Calculated properties

* CoCrMn14 (No. 123): PBEsol+DMFT electronic specific heat coefficient 88.78 mJ/(mol K²)
* RuTa2 (No. 12), -2.4% [100] uniaxial strain: PBEsol+DMFT electronic specific heat coefficient 5.292 mJ/(mol K²)
* Cd2MnPd3Ti2 (No. 69): PBEsol+DMFT electronic specific heat coefficient 32.056 mJ/(mol K²)
* SbVZr2 (No. 123), lattice parameters set to Zr2NbSb values: PBEsol+DMFT electronic specific heat coefficient 13.132 mJ/(mol K²)
* Ta2V2Si4As3P (I4mm): PBEsol+DMFT electronic specific heat coefficient 8.20 mJ/(mol K²)
* VCrGaC (P63mc): PBEsol+DMFT electronic specific heat coefficient 9.324 mJ/(mol K²)
* InNi2Zn (No. 139): PBEsol+DMFT electronic specific heat coefficient 5.984 mJ/(mol K²)
* RuO2 (P42/mnm): PBEsol+DMFT electronic specific heat coefficient 14.193 mJ/(mol K²) [lab value: Sommerfeld coefficient = 5.13 mJ/(mol K²) (from 1.1 to 10 K, from the heat capacity, on a single crystal)]
* Se2Te4V3 (No. 156): PBEsol+DMFT electronic specific heat coefficient 56.160 mJ/(mol K²)
* FeNiS (No. 164): PBEsol+DMFT electronic specific heat coefficient 8.892 mJ/(mol K²)
* Ge6Pt6Ti (No. 191): PBEsol+DMFT electronic specific heat coefficient 30.29 mJ/(mol K²)
* ZrTiSn (I4/mmm): PBEsol+DMFT electronic specific heat coefficient 11.769 mJ/(mol K²)
* Al3CoRu2 (No. 123): PBEsol+DMFT electronic specific heat coefficient 11.484 mJ/(mol K²)
* Cr2FeS4 (No. 12), pressurized to 3 GPa: PBEsol+DMFT electronic specific heat coefficient 17.801 mJ/(mol K²)
* NbTa3W2 (No. 123): PBEsol+DMFT electronic specific heat coefficient 14.124 mJ/(mol K²)
* AgAuTi (No. 107): PBEsol+DMFT electronic specific heat coefficient 8.409 mJ/(mol K²)
* CoCu2 (C2/m): PBEsol+DMFT electronic specific heat coefficient 50.85 mJ/(mol K²)
* Fe4GaIr2Ru2Ti4Zn3 (No. 42), pressurized to 6 GPa: PBEsol+DMFT electronic specific heat coefficient 112.48 mJ/(mol K²)
* CoCuP2Sr2 (No. 187): PBEsol+DMFT electronic specific heat coefficient 23.280 mJ/(mol K²)
* Co8Ir (No. 139), pressurized to 8 GPa: PBEsol+DMFT electronic specific heat coefficient 75.105 mJ/(mol K²)
* CFe2RuZn (No. 123), pressurized to 5 GPa: PBEsol+DMFT electronic specific heat coefficient 73.30 mJ/(mol K²)
* NbNi2 (No. 71): PBEsol+DMFT electronic specific heat coefficient 6.558 mJ/(mol K²)
* PdPt5 (No. 12): PBEsol+DMFT electronic specific heat coefficient 26.214 mJ/(mol K²)
* NbPtAu (Cmcm), (001) surface, 11.6 Å film: PBEsol+DMFT electronic specific heat coefficient 6.837 mJ/(mol K²)
* spinel O4Ti2Zn: PBEsol+DMFT electronic specific heat coefficient 24.717 mJ/(mol K²)
* Co2Ir2Ru, slab model of the (0001) surface, thickness t ≈ 10 Å (ordered-cell indices), Rh substitution at the outermost Ir sites: PBEsol+DMFT electronic specific heat coefficient 58.05 mJ/(mol K²)
* HfNbPdTi (No. 35): PBEsol+DMFT electronic specific heat coefficient 9.696 mJ/(mol K²)
* Ru5Ta (No. 65): PBEsol+DMFT electronic specific heat coefficient 16.764 mJ/(mol K²)
* Ga2InP4Ti (No. 111): PBEsol+DMFT electronic specific heat coefficient 17.240 mJ/(mol K²)
* Cu2IrNi2 (No. 44): PBEsol+DMFT electronic specific heat coefficient 26.680 mJ/(mol K²)
* Ni2Sc2Si (No. 71): PBEsol+DMFT electronic specific heat coefficient 10.285 mJ/(mol K²)
* CoTa2 (No. 140), -3% [110] uniaxial strain: PBEsol+DMFT electronic specific heat coefficient 6.144 mJ/(mol K²)